First-principles data

Compound, Space group, Case, Functional, Debye temperature derived from elastic moduli [K], measured
germanium dioxide (GeO2), No. 9, -, GGA-PBEsol, 241.5, "GeO2 (tetragonal, P42/mnm): Debye temperature 870 K"
D022 TaAl3, I4/mmm, -, GGA-PBEsol, 521.1, -
Cd1 Ge1 Sr1, No. 187, -, GGA-PBEsol, 240.8, -
gallium nitride (GaN), -, -, GGA-PBEsol, 618.9, Debye temperature 600 K (298 K)
Bi1 Li1, No. 123, -, r²SCAN, 158.6, "Debye temperature 133 K (calorimetric, T^3 term of low-temperature heat capacity in 1 kOe)"
ScInN2, P4/mmm, -, GGA-PBEsol, 621.7, -
hexagonal close-packed magnesium, -, -, GGA-PBEsol, 387.0, Debye temperature 318 K (mean value)
silicon carbide (SiC), No. 44, -, GGA-PBEsol, 977.2, "SiC (3C, F-43m): Debye temperature 1200 K (300 K)"
C54 titanium disilicide, No. 70, -, GGA-PBEsol, 735.0, "Debye temperature 727 K (single crystal, from elastic constants, Hill average of Nakamura's measured single-crystal elastic constants)"
Al2 Cu1 Ru1, No. 123, -, GGA-PBEsol, 509.1, -
BaCO3, R3m, -, GGA-PBEsol, 314.2, -
O4 Si1 Sn1, No. 141, -, GGA-PBEsol, 614.8, -
Sr3MgO4, Pm-3m, -, GGA-PBEsol, 491.9, -
Ge1 Si1 W1, No. 107, -, GGA-PBEsol, 526.0, -
Al2 As3 Ga1, No. 119, -, PET-OMAD-S (machine-learned potential), 343.5, -
F3 Li1 Na2, No. 71, -, GGA-PBEsol, 520.0, -
C1 Hf1 Mo1 P1, No. 156, -, GGA-PBEsol, 496.3, -
wurtzite cadmium telluride, -, -, GGA-PBEsol, 158.8, "CdTe (F-43m): Debye temperature 161 K (calorimetric, low-temperature heat capacity)"
NiAs-type nickel bismuthide, No. 194, -, GGA-PBEsol, 242.0, -
magnesium silicide (Mg2Si), No. 225, (001) in-plane biaxial strain of -1.6%, GGA-PBEsol, 584.9, "unstrained Mg2Si (Fm-3m): Debye temperature 578 K (from elastic constants, from measured elastic constants)"
tetragonal lead titanate, -, -, GGA-PBEsol, 326.1, "Debye temperature 337 K (polycrystal, calorimetric, specific heat)"
PbS, P63/mmc, -, GGA-PBEsol, 209.0, "PbS (Fm-3m): Debye temperature 227 K (200 K, calorimetric)"
TaWNb2, Fm-3m, -, GGA-PBEsol, 273.9, -
Ge1 S1 Se1 Sn1, No. 160, (0001) in-plane biaxial strain of -1.5%, GGA-PBEsol, 280.8, -
Ag1 Al3, No. 139, -, GGA-PBEsol, 306.9, -
Pb2NH, R-3m, -, vdW-DF2, 183.3, -
Nb1 Ta1 W2, No. 123, -, GGA-PBEsol, 300.0, -
Be1 Cd2 Se3, No. 119, -, DFT-LDA, 236.1, -
L10 AuCu, -, at 9 GPa, GGA-PBEsol, 240.3, -
Cs2Ca2Br5Cl, I4/mmm, -, GGA-PBE, 177.1, -
Cd4Te3S, Pm-3m, -, PET-OMat-S (machine-learned potential), 206.4, -